With HSE06 multiphonon and radiative capture coefficients in Shockley-Read-Hall statistics, we obtain for Ba–O in 8 nm of Al1Ga18In17N36 a common logarithm of the Shockley–Read–Hall recombination lifetime of -7.86 s.

With DFT-r2SCAN, we obtain for Li4Sc2Nb2C3 [P-3m1] an average volume per atom of 16.9 Å³ per atom.

With DFT-PBE, we obtain for sodium manganese arsenide (Na₅Mn₆As₆) [Cmm2, No. 35] an average volume per atom of 20.7 Å³ per atom.

With optB88-vdW, we obtain for a sheet of HfZrS4 a hole effective mass m_h* harmonically averaged over directions of 0.256 m_0.

With DFT-PBE, we obtain for terbium molybdenum aluminum boride (Tb₂Mo₄Al₃B₆) [R3̄m, No. 166] (remark: 4f moments left out) a total magnetic moment per atom of 0.00 μB/atom.

Calculations on magnesium silver phosphide (MgAgP) [Fddd, No. 70] with r2SCAN+rVV10 yield a ρ of 4.41 g/cm³ and a cohesive energy E_c of 3.22 eV atom⁻¹.

Calculations on barium dysprosium oxide (Ba₃Dy₄O₉) [P6̄2c, No. 190] with DFT-r2SCAN (remark: 4f moments left out) yield a total magnetic moment per atom of 0.00 μB/atom.

With DFT (LDA), we obtain for yttrium palladium silicide (YPd₂Si₂) [I4/mmm, No. 139] an average volume per atom of 16.3 Å³ per atom.

With DFT-r2SCAN, we obtain for ZrWN [P3m1] a lowest zone-center optical phonon frequency (negative if imaginary) of 123.2 cm⁻¹, an ab-plane electron-phonon resistivity at 300 K of 27.25 μΩ-cm, a c-axis electron-phonon resistivity at 300 K of 19.98 μΩ-cm, a total EPC strength λ of 0.551 and a conduction-electron mean free path at 300 K of 5.590 nm.

In the lab, AlNi (Pm-3m) shows a volume of 11.96 Å³/atom (diffraction). Calculations on the Al-Ni compound AlNi [P3̄m1, No. 164] with PET-OMat-S (machine-learned potential) yield an average volume per atom of 12.9 Å³ per atom.

Calculations on lithium silver oxide (Li₁₀Ag₂O₇) [I4̄m2, No. 119] with DFT-r2SCAN yield an average volume per atom of 9.4 Å³ per atom.

Calculations on Sr2CrOsO6 [P4/mcc] with DFT-HSE06 yield a HSE06 band gap of 2.05 eV.